Experimental results

According to lab measurements, ErMnO3 (hexagonal, P63cm, 30 atoms per cell, powder, XRD Rietveld refinement) has a volume of the conventional unit cell of 369.6 Å³.

According to lab measurements, C7H5NO (P-1, Z = 2, 174 K, diffraction) has a volume of the conventional unit cell of 307.5 Å³.

In the laboratory, PrCo3Ga2 (HoNi2.6Ga2.4 type, P6/mmm, 18 atoms per cell) shows a volume of the conventional unit cell of 281.3 Å³.

In the laboratory, RbMnF3 (cubic perovskite, Pm-3m, 5 atoms per cell, 300 K, X-ray diffraction) shows a volume of the conventional unit cell of 76.22 Å³.

In the laboratory, BaTiS3 (hexagonal room-temperature phase, P63cm, Z = 6, single crystal, 300 K, synchrotron single-crystal XRD) shows a volume of the conventional unit cell of 688.1 Å³.

According to lab measurements, SnTe (Fm-3m, Z = 4) has a volume of the conventional unit cell of 252.2 Å³.

In the laboratory, AgF (NaCl type, Fm-3m, 8 atoms per cell) shows a volume of the conventional unit cell of 119.8 Å³.

In the laboratory, MgLiAs (C1_b, F-43m, 12 atoms per cell) shows a volume of the conventional unit cell of 237.2 Å³.

According to lab measurements, Ba3(PO4)2 (R-3m, hexagonal axes, 39 atoms per cell) has a volume of the conventional unit cell of 570.3 Å³.

According to lab measurements, ZnGeP2 (I-42d, 16 atoms per cell, single crystal, as-grown, stoichiometric melt, X-ray diffraction) has a volume of the conventional unit cell of 319.9 Å³.

According to lab measurements, GdH3 (Na3As type, P63/mmc, Z = 2) has a volume of the conventional unit cell of 81.47 Å³.

In the laboratory, Gd5Fe2B6 (R-3m, hexagonal axes, Z = 3, 298 K) shows a volume of the conventional unit cell of 597.2 Å³.

According to lab measurements, CeO2 (Fm-3m, Z = 4, powder X-ray diffraction) has a volume of the conventional unit cell of 157.5 Å³.

According to lab measurements, UAsS (P4/nmm, Z = 2, X-ray powder diffraction) has a volume of the conventional unit cell of 123.3 Å³.

In the laboratory, SrH2 (Pnma, 12 atoms per cell, diffraction) shows a volume of the conventional unit cell of 181.1 Å³.

According to lab measurements, Nb2Al3Ru (alloy, P63/mmc, Z = 2, X-ray diffraction) has a volume of the conventional unit cell of 188.1 Å³.

In the laboratory, FeHO2 (Pnma, 16 atoms per cell, 298 K, diffraction) shows a volume of the conventional unit cell of 136.8 Å³.

In the laboratory, Zn2SiH2O5 (Imm2, Z = 4, diffraction) shows a volume of the conventional unit cell of 459.2 Å³.

In the laboratory, Ba2Zn2B6O13 (P-1, 46 atoms per cell, 300 K, diffraction) shows a volume of the conventional unit cell of 553.9 Å³.

According to lab measurements, Na3CuPHClO5 (Pnma, 48 atoms per cell, diffraction) has a volume of the conventional unit cell of 609.6 Å³.

According to lab measurements, BaZnF4 (Cmc21, Z = 4, 10 K, synchrotron powder diffraction) has a volume of the conventional unit cell of 354.9 Å³.

According to lab measurements, RbIO3 (R3m, hexagonal axes, 15 atoms per cell) has a volume of the conventional unit cell of 281.1 Å³.

According to lab measurements, C9H8INO2S (P-1, 44 atoms per cell, 298 K, diffraction) has a volume of the conventional unit cell of 558.2 Å³.

In the laboratory, Er5Rh4Ge10 (Sc5Co4Si10 type, P4/mbm, 38 atoms per cell) shows a volume of the conventional unit cell of 703.7 Å³.